First-principles data

crystal & space group & system & functional & remark & result & measured \\
\hline
Mg1 Se1 Sr1 Te1 & R3m, #160 & - & DFT-PBE & - & mean electron effective mass 0.17 m_e & - \\
calcite-type FeBO3 & R-3c & - & r2SCAN+U & - & density 4.23 g/cm³ & density 4.28 g/cm³ (trigonal, 298 K, X-ray density) \\
Cr2 O8 Sn1 & C2/m, #12 & - & r2SCAN+U & - & computed band gap 2.29 eV & - \\
S1 Sn2 Te1 & P4/mmm, #123 & at 0.5 GPa & DFT (r2SCAN) & - & lowest optical phonon at the zone centre (negative if imaginary) -130.0 cm⁻¹ & - \\
Li4SiO4 & P42/m & - & DFT (r2SCAN) & - & static dielectric constant 7.1 & - \\
Bi1 Nb1 O4 & P$\bar{1}$, #2 & - & DFT (r2SCAN) & - & density 7.36 g/cm³; energy above competing phases 8 meV/atom; cohesive energy 5.64 eV/atom & Bi1 Nb1 O4 (phase not stated): density 7.297 g/cm³ (from XRD lattice parameters) \\
Br3 Cs1 Tc1 & Pm$\bar{3}$m, #221 & - & r2SCAN+rVV10 & - & volume 32.7 Å³/atom & - \\
As1 O4 V1 & P2$_{1}$2$_{1}$2, #18 & - & r2SCAN+U & - & largest atomic moment 1.40 μB; magnetisation 0.00 T; lead of parallel spins over the best other order -47.3 meV per magnetic atom & - \\
In1 N3 Sc1 Y1 & P3m1, #156 & - & DFT-PBEsol & doubtful & hole mass (harmonic mean over directions) 0.414 m_e & - \\
LuNiGaGe & Cmcm & no spin & DFT (r2SCAN) & - & formation energy -0.65 eV/atom & - \\
Br2 Cs1 In1 S1 & Pmc2$_{1}$, #26 & - & r2SCAN+rVV10 & - & volume 34.4 Å³/atom & - \\
CsCl-type CsBr & - & at 8 GPa & DFT-PBEsol & without LO-TO splitting & highest zone-center phonon frequency 128 cm-1 & CsBr (Pm-3m) at ambient pressure: highest zone-centre phonon 76.39 cm⁻¹ (measured phonon dispersion) \\
Al2 Ca1 & P6/mmm, #191 & - & DFT (r2SCAN) & - & computed band gap 0.00 eV & - \\
B1 CaTe & - & - & DFT-PBEsol & - & elastic constant C44 18.72 GPa; Poisson's ratio (Hill average) 0.240; longitudinal speed of sound in a polycrystal 4.091 km/s; transverse speed of sound in a polycrystal 2.394 km/s; elastic Debye temperature 251.2 K & - \\
Fe3 Ni3 O8 & C2/m, #12 & - & DFT (r2SCAN) & - & formation energy -1.31 eV/atom & - \\
Hg3 In2 Mg1 & P$\bar{6}$m2, #187 & - & DFT (r2SCAN) & - & density 9.75 g/cm³; energy above competing phases 46 meV/atom; cohesive energy 1.36 eV/atom; states at Fermi level 0.36 per eV per atom & - \\
N2 Sn1 Sr1 & I$\bar{4}$2d, #122 & - & hybrid DFT (HSE06) & - & formation energy -0.32 eV/atom & - \\
Br2 P4 S3 & C2, #5 & - & r2SCAN+D4 & - & density 2.41 g/cm³; energy above competing phases 14 meV/atom & - \\
Ca3 N1 Ni1 & Cmcm, #63 & element: Ni & r2SCAN, with a core hole & - & mean Ni 2p3/2 binding energy with a core hole 851.74 eV; range of the Ni 2p3/2 binding energies over the sites 0.00 eV & - \\
Hf2 O5 Pb1 & Amm2, #38 & - & hybrid DFT (HSE06) & - & volume 14.2 Å³/atom & - \\
sphalerite (ZnS) & - & +2.4% biaxial strain in the (001) plane & DFT (LDA) & - & volume 19.0 Å³/atom & unstrained ZnS (F-43m): volume 19.78 Å³/atom (diffraction) \\
NO2 & Cm & - & r2SCAN+D4 & - & net magnetic moment 0.00 μB/atom & - \\
TaPd2 & Immm & - & PET-OMAD-S (machine-learned potential) & - & shear modulus (Hill average) 78.96 GPa; Young's modulus (Hill average) 211.1 GPa; Poisson's ratio (Hill average) 0.337; longitudinal speed of sound in a polycrystal 4.743 km/s; transverse speed of sound in a polycrystal 2.353 km/s; elastic Debye temperature 316.8 K & - \\
Al6 Co1 Ni1 Ru4 & Cmmm, #65 & - & DFT-PBEsol & - & largest spin moment on one atom 0.292 μB & - \\